{"formula": "KBaSiO3(OH)", "sg": "P21", "xc": "r2SCAN", "volume [Å3/atom]": 15}
{"formula": "Ti3GaC", "sg": "Cmcm", "xc": "HSE06", "volume [Å3/atom]": 14}
{"formula": "Ni3Al", "sg": "Pmmn", "measured": "Ni3Al (Pm-3m): saturation moment per atom = 0.0563 μB (magnetization measurement)", "xc": "r2SCAN", "magnetization M [Bohr magnetons per atom]": 0.0}
{"formula": "Nb2Fe5SiB2", "sg": "P4/mbm", "xc": "r2SCAN", "perceptual lightness L*": 79, "redness (a*)": -1, "color parameter b*": 0.00, "chroma C*": 1}
{"formula": "double perovskite Ba2LuNbO6", "case": "n-type conduction", "xc": "r2SCAN + SOC", "thermoelectric power (TEP) at 300 K with doping of 1e+18 per cubic centimetre [μV K⁻¹]": -663, "thermoelectric power (TEP) at 300 K with doping of 1e+19 per cubic centimetre [μV K⁻¹]": -465, "thermoelectric power (TEP) at 300 K with doping of 1e+20 per cubic centimetre [μV K⁻¹]": -272, "thermoelectric power (TEP) at 300 K with doping of 1e+21 per cubic centimetre [μV K⁻¹]": -93}
{"formula": "Tm2ZnS4", "sg": "Pnma", "measured": "volume = 23.21 Å³/atom (diffraction)", "xc": "B3LYP", "volume [Å3/atom]": 24}
{"formula": "La3YO6", "sg": "R-3", "case": "n-type conduction", "xc": "r2SCAN + SOC", "thermoelectric power (TEP) at 300 K with doping of 1e+18 per cubic centimetre [μV K⁻¹]": -429, "thermoelectric power (TEP) at 300 K with doping of 1e+19 per cubic centimetre [μV K⁻¹]": -236, "thermoelectric power (TEP) at 300 K with doping of 1e+20 per cubic centimetre [μV K⁻¹]": -83, "thermoelectric power (TEP) at 300 K with doping of 1e+21 per cubic centimetre [μV K⁻¹]": -15}
{"formula": "La3GaO", "sg": "P4/mmm", "xc": "r2SCAN", "remark": "metallic, and in good metals electrons carry most of the heat", "Pugh ratio (K/G)": 2.72, "longitudinal wave speed c_L [km s⁻¹]": 3.52, "sound velocity v_T (shear mode) [km s⁻¹]": 1.75, "average sound velocity [km s⁻¹]": 1.96, "T_D [K]": 202, "minimum lattice thermal conductivity κ_min [W m⁻¹ K⁻¹]": 0.46}
{"formula": "MgZnTe2O8", "sg": "P2", "xc": "PBEsol", "crystallographic density D_x [g cm⁻³]": 5.869, "mean NN distance [angstrom]": 1.929, "lattice constant a [angstrom]": 4.705, "unit cell dimension b [angstrom]": 5.633, "c lattice constant [angstrom]": 5.058, "lattice angle β of the conventional cell [°]": 93.47}
{"formula": "HfMo3N4", "sg": "I4/mmm", "xc": "r2SCAN+D3(BJ)", "formation enthalpy [eV/atom]": -0.6}
{"formula": "Ti4MoCo5", "sg": "P4/mmm", "xc": "r2SCAN", "unscreened free-electron (Drude) plasma energy [eV]": 3.79, "minimum unscreened ħω_p over polarizations [eV]": 2.97, "energy of the lowest plasmon mode [eV]": 16.06, "total solar absorptance of an opaque surface [%]": 47, "T_lum (film thickness 10 nm) [%]": 19, "hyperbolic spectral bandwidth Δ(ħω) [eV]": 0.00}
{"formula": "YPS", "sg": "Pnma", "case": "at 600 K", "xc": "r2SCAN", "median heat-carrier MFP [nm]": 12, "median v_g (heat carriers) [km s⁻¹]": 3.0, "median phonon lifetime (heat-carrying modes) [ps]": 3.7}
{"formula": "GaP", "sg": "P63/mmc", "measured": "GaP (F-43m): formation enthalpy = -103.2 kJ/mol (298 K, tin solution calorimetry)", "xc": "r2SCAN", "formation enthalpy [eV/atom]": 0.0}
{"formula": "Ba2AuCu", "sg": "Pmc21", "case": "V(Cu)^0 defect, 32-atom cell, from the pure elements", "xc": "r2SCAN", "formation enthalpy [eV]": 0.1}
{"formula": "CaRh2Zn2B", "sg": "P4/mmm", "xc": "r2SCAN", "rhodium 4d occupation number per atom": 8.5, "occupied Rh 4d band centre relative to E_F [eV]": -3.10, "zinc 3d occupation number per atom": 10, "occupied Zn 3d band centre relative to E_F [eV]": -7.34, "boron 2p occupation number per atom": 2.5, "occupied B 2p band centre relative to E_F [eV]": -4.01}
{"formula": "BaPd2In5", "sg": "Immm", "xc": "r2SCAN", "(ρλ)_max (worst transport axis) [×10⁻¹⁶ Ω m²]": 26.4}
{"formula": "K3SrCd2Cl9", "sg": "P-3m1", "xc": "r2SCAN+rVV10", "m_e* [m_0]": 0.40}
{"formula": "MgVP2O7", "sg": "P-1", "xc": "r2SCAN+U", "m_e* [m_0]": 0.51}
{"formula": "NaTcCl4", "sg": "P-1", "xc": "r2SCAN+rVV10", "theoretical E_g (direct) [eV]": 1.76}
{"formula": "NaSrBi", "sg": "F-43m", "xc": "PBEsol", "remark": "doubtful", "hole effective mass m_h* harmonically averaged over directions [m_0]": 2.914}
{"formula": "LaGa0.5Sc0.5O3/BiAl0.25Sc0.75O3 on SrTiO3(001)", "xc": "a dielectric-dependent hybrid + SOC", "remark": "this method failed a lab check: barrier for electrons", "electron barrier from the first layer into the second layer [eV]": -2.197}
{"formula": "SrSeF6", "sg": "Fm-3m", "xc": "r2SCAN shifted to the HSE06 gap", "direct absorption edge (α = 10 μm⁻¹) [eV]": 6.03, "absorption coefficient at 589 nm from direct transitions [per μm]": 0.00, "theoretical maximum power conversion efficiency of a 0.5 μm thick solar cell from direct absorption [%]": 0.0}
{"formula": "MgCdS2", "sg": "Cm", "xc": "LDA", "volume [Å3/atom]": 23}
{"formula": "InB3Sb4", "sg": "Cm", "xc": "PET-OMat-S (machine-learned potential)", "volume [Å3/atom]": 22}
{"formula": "Rh2Al9", "sg": "P21/c", "xc": "PBEsol+DMFT at 600 K with a fixed double counting", "percentage of magnetic-ion-derived states at the poorer edge of the DMFT gap E_g, reported as 0 if E_g is zero or set by a wide band [%]": 0.00}
{"formula": "Y5Rh4Ir(0 0 1) surface", "sg": "P4/mmm", "case": "terminated by a half layer of Y over Rh, Y, Rh, Y and Ir", "xc": "r2SCAN", "surface energy γ [J m-2]": 1.8}
{"formula": "Ba6Ga5O", "sg": "R-3c", "xc": "r2SCAN", "EFG tensor eigenvalue V_zz for Ba [×10²¹ V/m²]": -6.04, "(V_xx − V_yy)/V_zz at the Ba site": 0.46, "Ba quadrupolar coupling constant C_Q (absolute value) [MHz]": 34.5, "Ba NQR frequency ν_NQR (highest line) [MHz]": 17.8, "EFG tensor eigenvalue V_zz for O [×10²¹ V/m²]": 0.63, "(V_xx − V_yy)/V_zz at the O site": 0.00}
{"formula": "NiPd14Cu", "sg": "Amm2", "xc": "r2SCAN", "average partial charge on nickel by Bader partitioning [e]": 0.42, "average partial charge on palladium by Bader partitioning [e]": -0.05, "average partial charge on copper by Bader partitioning [e]": 0.28}
{"formula": "Ba2CuZnO2Se2", "sg": "P3m1", "xc": "r2SCAN", "remark": "without LO-TO splitting", "highest optical phonon frequency at Γ [1/cm]": 569}
{"formula": "Ga2Al3P3As2", "sg": "Imm2", "xc": "r2SCAN", "hole effective mass m_h* harmonically averaged over directions [m_0]": 0.271}
{"formula": "C6H6ClN3", "sg": "P21/c", "xc": "r2SCAN+rVV10", "carbon 2p occupation number per atom": 2.5, "mean energy of the filled carbon 2p states measured from the valence band edge [eV]": -5.36, "hydrogen 1s occupation number per atom": 0.6, "mean energy of the filled hydrogen 1s states measured from the valence band edge [eV]": -6.77, "nitrogen 2p occupation number per atom": 3.6, "mean energy of the filled nitrogen 2p states measured from the valence band edge [eV]": -4.97}
{"formula": "Y4CuC2S", "sg": "P-6m2", "xc": "r2SCAN", "EFG tensor eigenvalue V_zz for Cu [×10²¹ V/m²]": 7.07, "(V_xx − V_yy)/V_zz at the Cu site": 0.00, "Cu quadrupolar coupling constant C_Q (absolute value) [MHz]": 37.6, "Cu NQR frequency ν_NQR (highest line) [MHz]": 18.8, "EFG tensor eigenvalue V_zz for C [×10²¹ V/m²]": 0.48, "(V_xx − V_yy)/V_zz at the C site": 0.00}